DFT results

compound & symmetry & system & experiment & functional & result \\
\hline
Al$_2$GaPdSc$_3$Ge$_2$ & Amm2 & - & - & r2SCAN meta-GGA & energy above the hull (EAH) 6 meV/atom; cohesive energy E$_c$ 4.60 eV/atom; total density of states (TDOS) at E$_F$ 0.40 per eV per atom; bare Sommerfeld coefficient 8.46 mJ/(mol K²); calculated density 5.40 g/cm3 \\
La$_7$As$_5$P & Cmcm & - & - & r²SCAN+rVV10 & energy above the hull (EAH) 35 meV/atom; cohesive energy E$_c$ 5.39 eV/atom; total density of states (TDOS) at E$_F$ 0.39 per eV per atom; bare Sommerfeld coefficient 12.1 mJ/(mol K²); calculated density 5.88 g/cm3 \\
Ta$_2$Mg$_3$O$_8$ & Cmce & - & - & r2SCAN meta-GGA & phonon contribution to the entropy (T = 50 K) 13 J/(mol K); phonon contribution to the entropy (T = 100 K) 52 J/(mol K); phonon contribution to the entropy (T = 200 K) 148 J/(mol K); phonon contribution to the entropy (T = 298 K) 233 J/(mol K); phonon contribution to the entropy (T = 600 K) 422 J/(mol K); phonon contribution to the entropy (T = 1000 K) 580 J/(mol K) \\
Mo4SiB & P4/mcc & - & - & r2SCAN meta-GGA & energy above the hull (EAH) 92 meV/atom; cohesive energy E$_c$ 5.87 eV/atom; total density of states (TDOS) at E$_F$ 0.68 per eV per atom; bare Sommerfeld coefficient 9.66 mJ/(mol K²); calculated density 8.82 g/cm3 \\
tricopper silicide (Cu3Si) & Pmmm & - & - & r2SCAN meta-GGA & energy above the hull (EAH) 93 meV/atom; cohesive energy E$_c$ 4.07 eV/atom; total density of states (TDOS) at E$_F$ 0.31 per eV per atom; bare Sommerfeld coefficient 2.92 mJ/(mol K²); calculated density 7.72 g/cm3 \\
Sn$_4$Au$_3$ScSr$_2$ & P-4m2 & - & - & r2SCAN meta-GGA & energy above the hull (EAH) 94 meV/atom; cohesive energy E$_c$ 3.74 eV/atom; total density of states (TDOS) at E$_F$ 0.34 per eV per atom; bare Sommerfeld coefficient 8.1 mJ/(mol K²); calculated density 8.34 g/cm3; DFT+SOC formation energy -0.660 eV/atom \\
aluminum titanate (Al2TiO5) & C2/c & - & Al2TiO5 (rhomb, Cmcm): standard entropy = 109.6 J/(mol K) (298 K) & a learned potential, harmonic, on a structure that the potential relaxed and DFT didn't & upper-to-lower edge frequency ratio of the lowest phonon band gap (machine-learning potential, 1 if no gap) 1; ZPE (MLIP) 85.5 meV/atom; vibrational entropy at 298 K by a learned potential 100.8 J/(mol K) \\
magnesium thioaluminate (MgAl2S4) & Fd-3m & - & - & r2SCAN meta-GGA & phonon contribution to the entropy (T = 50 K) 6.3 J/(mol K); phonon contribution to the entropy (T = 100 K) 32.2 J/(mol K); phonon contribution to the entropy (T = 200 K) 100.1 J/(mol K); phonon contribution to the entropy (T = 298 K) 156.1 J/(mol K); phonon contribution to the entropy (T = 600 K) 268.1 J/(mol K); phonon contribution to the entropy (T = 1000 K) 354.9 J/(mol K) \\
Ti3Ru & Immm & - & - & r2SCAN meta-GGA & energy above the hull (EAH) 3 meV/atom; cohesive energy E$_c$ 5.52 eV/atom; total density of states (TDOS) at E$_F$ 1.02 per eV per atom; bare Sommerfeld coefficient 9.60 mJ/(mol K²); calculated density 6.48 g/cm3 \\
MgSc$_2$C & R-3m & - & - & r2SCAN meta-GGA & energy above the hull (EAH) 0.0 meV/atom; cohesive energy E$_c$ 4.80 eV/atom; total density of states (TDOS) at E$_F$ 0.36 per eV per atom; bare Sommerfeld coefficient 3.40 mJ/(mol K²); calculated density 2.72 g/cm3 \\
AlVZr$_2$ & P4/mmm & - & - & r2SCAN meta-GGA & energy above the hull (EAH) 51 meV/atom; cohesive energy E$_c$ 5.16 eV/atom; total density of states (TDOS) at E$_F$ 0.60 per eV per atom; bare Sommerfeld coefficient 5.60 mJ/(mol K²); calculated density 5.62 g/cm3 \\
AuRh$_2$Ba$_8$ & C2/m & - & - & r²SCAN+rVV10 & energy above the hull (EAH) 30 meV/atom; cohesive energy E$_c$ 3.29 eV/atom; total density of states (TDOS) at E$_F$ 0.60 per eV per atom; bare Sommerfeld coefficient 15.5 mJ/(mol K²); calculated density 4.79 g/cm3; DFT+SOC formation energy -0.256 eV/atom \\
AlAgSi$_3$O$_8$ & P-1 & - & - & r2SCAN meta-GGA & phonon contribution to the entropy (T = 50 K) 27 J/(mol K); phonon contribution to the entropy (T = 100 K) 72 J/(mol K); phonon contribution to the entropy (T = 200 K) 156 J/(mol K); phonon contribution to the entropy (T = 298 K) 229 J/(mol K); phonon contribution to the entropy (T = 600 K) 400 J/(mol K); phonon contribution to the entropy (T = 1000 K) 550 J/(mol K) \\
W$_2$Y$_2$C$_3$ & C2/m & element: C & - & a learned potential, harmonic, on a structure that the potential relaxed and DFT didn't & upper-to-lower edge frequency ratio of the lowest phonon band gap (machine-learning potential, 1 if no gap) 1.97; ZPE (MLIP) 63.6 meV/atom; vibrational entropy at 298 K by a learned potential 147.7 J/(mol K); average vibrational frequency of C from a machine-learning potential 566 cm^-1; rms displacement of C along one axis at 298 K from a machine-learned potential 0.063 Å \\
GaCoMnTi & F-43m & - & - & PBEsol+DMFT & electronic specific-heat coefficient γ 47.92 mJ/(mol K²) \\
Ta$_2$Ca$_3$O$_8$ & C2/c & - & - & r2SCAN meta-GGA & isochoric heat capacity C$_V$ at T = 50 K 42 J/(mol K); isochoric heat capacity C$_V$ at T = 100 K 108 J/(mol K); isochoric heat capacity C$_V$ at T = 200 K 202 J/(mol K); isochoric heat capacity C$_V$ at T = 298 K 251 J/(mol K); isochoric heat capacity C$_V$ at T = 600 K 302 J/(mol K); isochoric heat capacity C$_V$ at T = 1000 K 316 J/(mol K) \\
cubic perovskite cesium cadmium chloride (CsCdCl3) & - & - & - & r2SCAN meta-GGA & frequency of the lowest Γ-point optical mode (negative values denote imaginary frequencies) 53.32 cm^-1; mean coefficient of linear thermal expansion at T = 300 K 20.92 ppm/°C; Grüneisen constant γ at 300 K 1.648; molar heat capacity at constant pressure and 300 K 124.65 J/(mol K); S_298.15 225.70 J/(mol K) \\
CdHg$_2$S$_3$ & Cc & - & - & r²SCAN+rVV10 & phonon contribution to the entropy (T = 50 K) 66.6 J/(mol K); phonon contribution to the entropy (T = 100 K) 120.6 J/(mol K); phonon contribution to the entropy (T = 200 K) 200.4 J/(mol K); phonon contribution to the entropy (T = 298 K) 254.4 J/(mol K); phonon contribution to the entropy (T = 600 K) 355.2 J/(mol K); phonon contribution to the entropy (T = 1000 K) 430.8 J/(mol K) \\
Mn$_5$Nb$_4$Ta & P4/mmm & - & - & r2SCAN meta-GGA & cohesive energy E$_c$ 4.99 eV/atom; total density of states (TDOS) at E$_F$ 0.29 per eV per atom; bare Sommerfeld coefficient 6.8 mJ/(mol K²); calculated density 9.68 g/cm3; DFT+SOC formation energy -0.014 eV/atom \\
Al(OH)$_2$Br·2H$_2$O & C2/c & - & - & r²SCAN+rVV10 & isochoric heat capacity C$_V$ at T = 50 K 31 J/(mol K); isochoric heat capacity C$_V$ at T = 100 K 65 J/(mol K); isochoric heat capacity C$_V$ at T = 200 K 124 J/(mol K); isochoric heat capacity C$_V$ at T = 298 K 162 J/(mol K); isochoric heat capacity C$_V$ at T = 600 K 215 J/(mol K); isochoric heat capacity C$_V$ at T = 1000 K 242 J/(mol K) \\
millerite (nickel(II) sulfide) (NiS) & R3m & - & linear thermal expansion coefficient = 14.5 10⁻⁶/K (295 K), heat capacity = 47.1 J/(mol K) (298.15 K, evaluated compilation), standard entropy = 12.66 cal/(mol K) (γ, 298 K, extrapolated below 51 K, low-temperature calorimetry) & DFT (PBEsol) & frequency of the lowest Γ-point optical mode (negative values denote imaginary frequencies) 158.6 cm^-1; mean coefficient of linear thermal expansion at T = 300 K 10.64 ppm/°C; Grüneisen constant γ at 300 K 1.632; molar heat capacity at constant pressure and 300 K 45.66 J/(mol K); S_298.15 50.08 J/(mol K) \\
cobalt antimony sulfide (CoSbS) & P2$_1$3 & - & - & r2SCAN meta-GGA & phonon contribution to the entropy (T = 50 K) 4.2 J/(mol K); phonon contribution to the entropy (T = 100 K) 19.2 J/(mol K); phonon contribution to the entropy (T = 200 K) 52.5 J/(mol K); phonon contribution to the entropy (T = 298 K) 78.0 J/(mol K); phonon contribution to the entropy (T = 600 K) 127.5 J/(mol K); phonon contribution to the entropy (T = 1000 K) 165.0 J/(mol K) \\
SnSr$_3$Ge$_3$ & Cmcm & - & - & r2SCAN meta-GGA & energy above the hull (EAH) 45 meV/atom; cohesive energy E$_c$ 3.53 eV/atom; total density of states (TDOS) at E$_F$ 0.36 per eV per atom; bare Sommerfeld coefficient 5.95 mJ/(mol K²); calculated density 5.08 g/cm3; DFT+SOC formation energy -0.633 eV/atom \\
Ca2Zn3Al6 & P-62m & - & - & r2SCAN meta-GGA & energy above the hull (EAH) 25 meV/atom; cohesive energy E$_c$ 3.01 eV/atom; total density of states (TDOS) at E$_F$ 0.31 per eV per atom; bare Sommerfeld coefficient 7.9 mJ/(mol K²); calculated density 3.37 g/cm3 \\
NbYCa$_2$O$_6$ & P2$_1$/c & - & - & r2SCAN meta-GGA & phonon contribution to the entropy (T = 50 K) 11 J/(mol K); phonon contribution to the entropy (T = 100 K) 49 J/(mol K); phonon contribution to the entropy (T = 200 K) 135 J/(mol K); phonon contribution to the entropy (T = 298 K) 208 J/(mol K); phonon contribution to the entropy (T = 600 K) 362 J/(mol K); phonon contribution to the entropy (T = 1000 K) 484 J/(mol K) \\
AuAgSr$_4$ & P4/mmm & - & - & r2SCAN meta-GGA & energy above the hull (EAH) 84 meV/atom; cohesive energy E$_c$ 2.56 eV/atom; total density of states (TDOS) at E$_F$ 0.82 per eV per atom; bare Sommerfeld coefficient 11.52 mJ/(mol K²); calculated density 4.73 g/cm3; DFT+SOC formation energy -0.322 eV/atom \\
Nb$_6$SbAl & Pm-3 & - & - & PBEsol+DMFT & electronic specific-heat coefficient γ 36.392 mJ/(mol K²) \\
scheelite-type barium tungstate (BaWO4) & I4$_1$/a & - & heat capacity = 133.8 J/(mol K) (298 K) & a learned potential, quasi-harmonic to first order, at constant pressure, without any electrons' part, on a structure that the potential relaxed and DFT didn't & constant-pressure heat capacity at 300 K from a machine-learning potential 117.0 J/(mol K) \\
Ga$_4$AgCu$_3$Ca$_2$ & P-4m2 & - & - & r2SCAN meta-GGA & energy above the hull (EAH) 46 meV/atom; cohesive energy E$_c$ 3.33 eV/atom; total density of states (TDOS) at E$_F$ 0.45 per eV per atom; bare Sommerfeld coefficient 10.6 mJ/(mol K²); calculated density 6.05 g/cm3 \\
CdLaCsS$_3$ & Cmcm & - & - & a learned potential, harmonic, on a structure that the potential relaxed and DFT didn't & upper-to-lower edge frequency ratio of the lowest phonon band gap (machine-learning potential, 1 if no gap) 1.21; ZPE (MLIP) 28.8 meV/atom; vibrational entropy at 298 K by a learned potential 229.8 J/(mol K) \\
Ba9Mg4N & I4/m & - & - & r2SCAN meta-GGA & energy above the hull (EAH) 50 meV/atom; cohesive energy E$_c$ 2.28 eV/atom; total density of states (TDOS) at E$_F$ 0.76 per eV per atom; bare Sommerfeld coefficient 25.2 mJ/(mol K²); calculated density 3.51 g/cm3 \\
AlInZnTe$_4$ & I-4 & - & - & r²SCAN+rVV10 & phonon contribution to the entropy (T = 50 K) 53.2 J/(mol K); phonon contribution to the entropy (T = 100 K) 123.9 J/(mol K); phonon contribution to the entropy (T = 200 K) 224.0 J/(mol K); phonon contribution to the entropy (T = 298 K) 289.1 J/(mol K); phonon contribution to the entropy (T = 600 K) 408.1 J/(mol K); phonon contribution to the entropy (T = 1000 K) 496.3 J/(mol K) \\